hexagonal AuHfZn (P-6m2) by r2SCAN => (Vxx − Vyy)/Vzz at the Hf site 0.00, EFG tensor eigenvalue Vzz for Zn 8.46 ×10²¹ V/m², (Vxx − Vyy)/Vzz at the Zn site 0.00
Ca3Ti2O7 (I4/mmm) by HSE06 => calculated smallest direct band-gap energy Eg,dir 3.85 eV, calculated Eg (with SOC) 3.40 eV [observed: Ca3Ti2O7 (Cmc21): band gap = 3.94 eV (single crystal, 300 K, optical absorption)]
triclinic AgInS5Zn3 (P1) by r2SCAN => hydrogenic donor binding energy 35.0 meV, hydrogenic donor radius 23.1 Å, effective static dielectric constant seen by a point charge 8.9
monoclinic CaCuO3Sr (C2/m) by r2SCAN+U => formation energy from the elements -2.4 eV atom⁻¹
tetragonal Cl4Np (I4_1/amd), (100) surface, outermost layer Cl, subsurface NpCl2 by r2SCAN+rVV10 => magnetization integrated within the sphere around each topmost Np atom 2.80 μ_B
tetragonal Pd6ScZr (P4/mmm) by r2SCAN => density of states at the Fermi energy 0.21 per eV per atom
P31c Si3N4(10-10) on a P6_3/mmc Co(10-11) substrate, which rearranged by r2SCAN+rVV10 (remark: an idealized interface; this method failed its lab check) => clamped-ion interfacial 1/C -2.1 m²/F, ΔEOT in the optical (ion-clamped) limit -0.7 Å
Mg2CdZnO4 (R-3m) by PBEsol+D3(BJ) (remark: doubtful: it includes the strain energy of another functional's geometry) => formation energy from the elements -2.0 eV atom⁻¹
rhombohedral Au4BaGaIn2 (R-3m) by r2SCAN => K0 61 GPa
trigonal FeGa2Ni3 (P-3m1) by r2SCAN => bulk resistivity times mean free path along the axis where the product is largest 17.1 ×10⁻¹⁶ Ω m²
Ca4SiN4 (P21/c), Sm on Ca's site, site 4e at 0.05 0.08 0.38 by HSE06 (remark: 4f levels left out) => (+1/0) thermodynamic transition level above the valence band edge 2.43 eV, (+1/0) thermodynamic transition level below the conduction band edge 0.03 eV
Y4Rh3Au (P4/mmm) by r2SCAN => perceptual lightness L* 72, a* (CIELAB colour) 4, CIELAB b* 8, CIE 1976 a,b chroma 9
rhombohedral Cl6LiNa2Pu (R3) by r2SCAN+U => Pu spin moment magnitude (with SOC) 4.54 μ_B, net spin magnetisation including spin-orbit coupling 4.85 μB per formula unit
Tl3Bi2NpTe6 (C2/m) by r2SCAN+rVV10 shifted to the HSE06 gap => RI at 589 nm (vibration direction 29° from a) 5.49, refractive index at 589 nm for light polarized at 14° to b 5.51, 589 nm refractive index for polarization 9° off the c-axis 5.73
AlB2-type B2U by HSE06+D3 (remark: in its own antiferromagnetic order) => total magnetic moment per atom 0.0 μB/atom
triclinic C12H24Cl2N4NiO18Sr2 (P-1) by HSE06 => calculated E_gap 3.8 eV
tetragonal Al2NiPt (P4/mmm) by r2SCAN => Ni–Al nearest-neighbor distance 2.50 Å, Pt–Al nearest-neighbor distance 2.64 Å
CaBi2Te4 (R-3m), electrons by r2SCAN + spin-orbit coupling (remark: The undoped crystal's own electrons and holes change the coefficient by 10 μV/K or more up to 10¹⁸ per cm³ at 300 K, up to 10¹⁹ at 600 K and up to 10¹⁹ at 900 K, and the second set's often at heavier doping and lower temperature too. Those values hang on the gap, and on giving electrons and holes the same relaxation time. r2SCAN usually makes a gap too narrow. HSE06 gives these bands a gap of 0.16 eV) => Seebeck coefficient at 300 K and a carrier concentration of 1e+18 cm⁻³ -163 μV/K, Seebeck coefficient at 300 K and a carrier concentration of 1e+19 cm⁻³ -86 μV/K, Seebeck coefficient at 300 K and a carrier concentration of 1e+20 cm⁻³ -38 μV/K
Ag(111) on B-ended ZrB2(0001) (aluminium diboride structure) by r2SCAN+rVV10 => separation work 2.98 J/m2, metal–substrate work of adhesion Wa (not exceeding 2σ_metal) 2.48 J/m2, Young–Dupré contact angle 0 deg, interface distance d_int 2.15 Å
tetragonal Br6CrRb4 (P4/mnc) by r2SCAN+U+rVV10 => energy above the hull (EAH) 17 meV per atom, theoretical density 3.89 g cm⁻³
cubic GeO6Se2 (Pa-3), Cl on the O site by r2SCAN with HSE06 band edges => ZPL (h⁺ capture at q = 0) 2.86 eV, reorganization energy for hole capture by the q = 0 defect 1.21 eV, mean phonon energy Eph for capture of a hole by the 0 charge state 48 meV, lower limit of the Huang-Rhys parameter for hole capture at q = 0 25.1, classical barrier ΔEb for non-radiative hole capture in the 0 charge state 0.56 eV, Eem (radiative h⁺ capture, initial charge 0) 1.65 eV
rhombohedral IMo3Se3 (R-3) by r2SCAN => energy above the hull (EAH) 0.0 meV per atom, E_coh 4.26 eV atom⁻¹, theoretical density 6.63 g cm⁻³, E_form (SOC) -0.582 eV atom⁻¹
hexagonal Sb3Y5 (P6_3/mcm) by r2SCAN+rVV10 (remark: the magnetic order is undecided) => largest local moment 0.26 μ_B, net magnetization 0.07 T, magnitude of the spin polarisation P at the Fermi energy 14 %, E(lowest non-FM order) − E(FM) 1 meV per magnetic atom
orthorhombic CaF5Pd (Immm) by r2SCAN => hole effective mass along the a axis 0.15 mₑ, hole effective mass along b 3.3 mₑ